Calculations on Y4ScS5 (I4/mmm) with r²SCAN yield an elastic modulus c$_{11}$ of 164 GPa, an elastic modulus c$_{12}$ of 106 GPa, an elastic modulus c$_{13}$ of 29.5 GPa, an elastic modulus c$_{33}$ of 245 GPa, an elastic modulus c$_{44}$ of 28.4 GPa and an elastic modulus c$_{66}$ of 106 GPa. Calculations on Ti4AgAl5 (P4/mmm) with r²SCAN yield an elastic modulus c$_{11}$ of 217 GPa, an elastic modulus c$_{12}$ of 52.5 GPa, an elastic modulus c$_{13}$ of 95.1 GPa, an elastic modulus c$_{33}$ of 158 GPa, an elastic modulus c$_{44}$ of 101 GPa and an elastic modulus c$_{66}$ of 47.9 GPa. Calculations on FePSe (Pmn2$_1$, No. 31) with r²SCAN yield a bulk resistivity times mean free path along the axis where the product is largest of 124 ×10⁻¹⁶ Ω m². When GeAsSe (Pnna) is measured, a = 5.062, b = 10.117, c = 11.687 Å (diffraction, on the paper's own axes). When unstrained GeAsSe (Pnna) is measured, the density is 5.03 g/cm³ (X-ray density, X-ray diffraction). With r2SCAN+D3(BJ), we obtain for GeAsSe (Pnna, No. 52) (+1.5% [100] uniaxial strain) a lattice constant a of 5.158 angstrom, a b-axis lattice constant of 10.11 angstrom, a lattice parameter c of 11.82 angstrom, a crystallographic density D$_x$ of 4.881 g cm⁻³, an average nearest-neighbor distance ⟨d$_{NN}$⟩ of 2.393 angstrom and a shortest Se–neighbor distance in the first coordination shell of 2.359 angstrom.